Compound	Space group	Case	Theory	Remark	Result	lab value
CaCu5-type YCo$_{5}$	-	-	r2SCAN+rVV10	doubtful: the cells may be in different spin or electronic states, so their differences needn't come from the stated change	density of states within about 0.2 eV of the Fermi level 1.163 states/eV per atom; spin polarisation near the Fermi level -77.04 %; largest spin moment on one atom 1.743 μB	ordered moment 1.77 μB (for Co, the larger of two sites' moments, by polarised neutron diffraction)
β-CoGa	-	pressurized to 5 GPa	r2SCAN meta-GGA	-	density of states within about 0.2 eV of the Fermi level 0.595 states/eV per atom; mean Fermi velocity 2.717 10⁵ m/s	-
MgLa4Cu	P4/mmm	(101) surface, 10.6 Å film	HSE06 hybrid DFT	-	density of states within about 0.2 eV of the Fermi level 0.874 states/eV per atom	-
ScCd$_{2}$	P6/mmm, no. 191	same cell size and shape as ScZn$_{2}$	DFT-LDA	-	density of states within about 0.2 eV of the Fermi level 0.710 states/eV per atom; mean Fermi velocity 4.541 10⁵ m/s	-
Ta	Im-3m	-	r2SCAN meta-GGA	-	density of states within about 0.2 eV of the Fermi level 1.276 states/eV per atom; mean Fermi velocity 6.141 10⁵ m/s; Drude plasma energy (mean over directions) 8.811 eV; resistivity times mean free path, ρλ (mean over directions) 4.367 10⁻¹⁶ Ω m²	plasma energy 7.2 eV (295 K, Drude fit)
Co$_{7}$Ni$_{2}$Cu	P3m1, no. 156	ε = -3.6% along [0001], all other strain components zero	r2SCAN meta-GGA	-	density of states within about 0.2 eV of the Fermi level 0.665 states/eV per atom; spin polarisation near the Fermi level -61.16 %; largest spin moment on one atom 1.836 μB; energy relative to the unstrained cell 18.78 meV/atom; uniaxial stress, positive in tension -15.88 GPa	-
LaZrPt$_{2}$Ge$_{2}$	P$\bar{3}$m1, no. 164	-	HSE06 hybrid DFT	-	density of states within about 0.2 eV of the Fermi level 0.294 states/eV per atom	-
Ti$_{6}$RuFe	I4/mmm, no. 139	(100)-oriented surface, d$_{slab}$ = 4.2 Å	r2SCAN meta-GGA	-	density of states within about 0.2 eV of the Fermi level 1.227 states/eV per atom	-
ordered SnCdS$_{0.5}$TeSe$_{0.5}$	Pm, no. 6	same cell size and shape as Sn$_{2}$Ge$_{2}$STe$_{2}$Se	vdW-DF2	-	density of states within about 0.2 eV of the Fermi level 0.091 states/eV per atom	-
Hg$_{3}$PbTe$_{4}$	Pm$\bar{3}$m, no. 221	-	SCAN	-	density of states within about 0.2 eV of the Fermi level 0.572 states/eV per atom	-
Ba$_{2}$NiP	R3m, no. 160	(11$\bar{2}$0)-oriented surface, d$_{slab}$ = 6.1 Å	r2SCAN meta-GGA	-	density of states within about 0.2 eV of the Fermi level 0.617 states/eV per atom	-
Pt3Zn2Sn	P-3m1	-	rMS-RPBEl	-	density of states within about 0.2 eV of the Fermi level 0.401 states/eV per atom	-
In$_{8}$Sn$_{3}$	C2/m, no. 12	(100)-oriented surface, d$_{slab}$ = 5.1 Å	GAM	-	density of states within about 0.2 eV of the Fermi level 0.624 states/eV per atom	-
Ta4VMo	-	(110) film, about 9 Å thick, with Nb for the outermost V	TM	-	density of states within about 0.2 eV of the Fermi level 1.058 states/eV per atom	-
Y$_{2}$NiZnSi$_{2}$	Pmm2, no. 25	-	r2SCAN meta-GGA	-	density of states within about 0.2 eV of the Fermi level 0.528 states/eV per atom	-
BaCo$_{6}$As$_{2}$	P4/mmm, no. 123	-	MGGAC	-	density of states within about 0.2 eV of the Fermi level 0.598 states/eV per atom; spin polarisation near the Fermi level -45.17 %; largest spin moment on one atom 2.099 μB	-
Sr4AuCd3	Pmm2	-	SCAN+rVV10	-	density of states within about 0.2 eV of the Fermi level 0.797 states/eV per atom	-
Fe6BSi2	P-62m	+3% biaxial strain in the (0001) plane, other dimensions held	r2SCAN meta-GGA	-	density of states within about 0.2 eV of the Fermi level 0.454 states/eV per atom; spin polarisation near the Fermi level -62.93 %; largest spin moment on one atom 2.554 μB; energy relative to the unstrained cell 27.99 meV/atom; mean in-plane stress, positive in tension 12.73 GPa	-
TaPt	Cmcm, no. 63	+1.5% isotropic strain within the (010) plane	HSE06 hybrid DFT	-	density of states within about 0.2 eV of the Fermi level 0.483 states/eV per atom; mean Fermi velocity 4.291 10⁵ m/s; energy relative to the unstrained cell 10.02 meV/atom; mean in-plane stress, positive in tension 6.567 GPa	-
Sc5PBi4	Immm	-	r2SCAN meta-GGA	-	density of states within about 0.2 eV of the Fermi level 0.184 states/eV per atom	-
ScPt$_{2}$Zn	I4/mmm, no. 139	-	HISS	-	density of states within about 0.2 eV of the Fermi level 0.221 states/eV per atom; mean Fermi velocity 9.651 10⁵ m/s; shear modulus (Hill average) 79.26 GPa; Young's modulus (Hill average) 206.7 GPa; elastic constant C11 237.0 GPa; elastic constant C12 150.1 GPa	-
Zr$_{2}$Ni$_{2}$Sn	Cmmm, no. 65	+1.5% isotropic strain within the (010) plane	rev-vdW-DF2	-	density of states within about 0.2 eV of the Fermi level 0.686 states/eV per atom; energy relative to the unstrained cell 5.350 meV/atom; mean in-plane stress, positive in tension 3.169 GPa	-
θ-Al2Cu	I4/mcm	(101) surface, 5.6 Å film	GGA-PBEsol	-	density of states within about 0.2 eV of the Fermi level 0.416 states/eV per atom	-
ordered Hf$_{0.5}$Zr$_{1.5}$PtN	P3m1, no. 156	-	HSE06 hybrid DFT	-	density of states within about 0.2 eV of the Fermi level 0.595 states/eV per atom	-